Computed values

formula; symmetry; system; observed; method; remark; calculated band gap [eV]
KSr2Hg2V3O12; I41/acd; -; -; hybrid DFT (HSE06); -; 3.55
marcasite-type RuP2; -; -; optical gap = 1.0 eV (298 K, approximate, sintered sample, diffuse reflectance); hybrid DFT (HSE06); -; 1.05
Pd2InCu3; P4/mmm; -; -; hybrid DFT (HSE06); -; 0.00
Ca2NiCu3Ge4; P-4m2; -; -; DFT (r2SCAN); -; 0.00
Rb2U2HfSe6; C2/m; -; -; hybrid DFT (HSE06); -; 0.96
Cu12GaGe3; P4/mmm; -; -; DFT (r2SCAN); -; 0.00
NH4B3O5; C2/c; -; -; hybrid DFT (HSE06); -; 7.68
Ag2HgSiOTe2Se; Cm; -; -; hybrid DFT (HSE06); -; 1.17
BaLa2O4; Cmcm; -; -; hybrid DFT (HSE06); -; 4.00
alpha-GeSe; -; -; band gap = 1.1 eV (orthorhombic, indirect); HSE06+D3; -; 1.38
NH4Zn4(NH3)(PO4)3; P-1; -; -; DFT (r2SCAN); -; 4.47
Tl3LaCe2Se6; C2/m; -; -; hybrid DFT (HSE06); -; 2.10
MgS; P42/mnm; pressure: 4 GPa; -; DD-r2SCANH; -; 5.79
RaRhIrO6; P312; -; -; hybrid DFT (HSE06); -; 0.26
Ag2CdP2S6; C2/c; -; band gap = 2.49 eV (298 K, diffuse reflectance); r2SCAN+rVV10; -; 2.25
Sr3SiO; Imma; +0.5% isotropic strain within the (100) plane; Sr3SiO (Pnma): optical gap = 0.84 eV (from a Tauc plot for a direct gap, at room temperature, by diffuse reflectance, on a pressed powder); DFT (PBEsol); doubtful: the gap is so narrow that the bands may be crossed or inverted; 0.07
TlLu(CO3)2; C2/c; -; -; hybrid DFT (HSE06); -; 5.78
La2NiIr4P3; P-4m2; -; -; DFT (r2SCAN); -; 0.00
Sr4CaO5; I4/m; -; -; hybrid DFT (HSE06); -; 4.84
AlBNAs; R3m; -; -; LMBJ; -; 1.18
Ag2MgC2O6; R-3; -; -; DFT (r2SCAN); -; 1.86
Mg7Bi5; C2/m; -; -; r2SCAN+rVV10; -; 0.00
C6H3I2NSe3; P-1; +1.5% uniaxial strain along [010]; -; HSE06+D3; -; 0.99
Li2MoTe4; I-42m; at 3 GPa; -; hybrid DFT (HSE06); -; 0.28